Task: estimate the r²SCAN result for trigonal WB3P5 in P3m1.
Answer: bulk modulus 165 GPa

Q: What does r²SCAN give for scheelite-type YAsO4 in I41/a?
A: The bulk modulus is 159 GPa.
In the lab, it shows a bulk modulus of 149 GPa (powder, 295 K, synchrotron XRD in a diamond-anvil cell).

Task: estimate the r²SCAN result for RuRhZnSb in P4/nmm.
Answer: bulk modulus 196 GPa

Task: estimate the GGA-PBEsol result for SrGaSiH in P3m1.
Answer: bulk modulus 56 GPa

Q: What does r²SCAN give for PON in I212121 (no spin)?
A: The bulk modulus is 58 GPa.
In experiments on PON (alloy, I-42d), the bulk modulus is 71 GPa (X-ray diffraction in a diamond anvil cell to 48 GPa).

Task: estimate the GGA-PBE result for Na4H3Cl in Pm-3m.
Answer: bulk modulus 23 GPa

Q: What does GGA-PBEsol give for ScAl2N3 in I-4m2 (-0.5% uniaxial strain along [110])?
A: The bulk modulus is 180 GPa.

Task: estimate the PET-OMat-S (machine-learned potential) result for La2Al3Ru in R-3m.
Answer: bulk modulus 76 GPa

Task: estimate the r²SCAN result for tetragonal Zr2Cu2Pb in P4/mbm.
Answer: bulk modulus 120 GPa

Task: estimate the r²SCAN result for Al3Ag in P4/mmm.
Answer: bulk modulus 98 GPa

Q: What does PET-OMat-S (machine-learned potential) give for delafossite CuAlO2 in R-3m?
A: The bulk modulus is 166 GPa.
Measurements on it find a bulk modulus of 200 GPa (high-pressure X-ray diffraction).

Q: What does r2SCAN+rVV10 give for trigonal Tl2SiF6 in P-3m1?
A: The bulk modulus is 39 GPa.